Calculated properties

manganese germanide Mn₅Ge₃ (space group P6₃/mcm) | r2SCAN+DMFT at 600 K with a fixed double counting, paramagnetic | paramagnet's gap by DMFT: 0.0 eV | largest instantaneous local moment along one axis by DMFT: 3.35 μB | paramagnet's largest lasting local moment along one axis by DMFT: 3.07 μB [experiment: band gap 0 eV (metallic, no gap)]
a-BCH (atomic ratio B:C:H = 15:61:24, 2.814 g/cm3) | r2SCAN+rVV10 (remark: a learned potential made the glass; the glass is under strong stress) | harmonic heat capacity (500 K): 1.43 J/(g K) | harmonic heat capacity (600 K): 1.66 J/(g K)
CaHI (calcium hydride iodide) (space group P4/nmm), at 600 kelvin | r2SCAN+rVV10 | lattice thermal conductivity within one 100 nm grain (a): 1.9 W/(m K) | lattice thermal conductivity within one 100 nm grain (b): 1.9 W/(m K) | lattice thermal conductivity within one 100 nm grain (c): 0.33 W/(m K)
HfS₂ (hafnium disulphide) (space group R3̄m), point defect Sc_Hf, at the allowed chemical potentials that minimize its formation energy | r2SCAN+rVV10 with HSE06 band edges | formation energy with Fermi level at valence band top (charge +1): 1.74 eV | formation energy with Fermi level at valence band top (charge 0): 1.32 eV | formation energy with Fermi level at valence band top (charge -1): 1.35 eV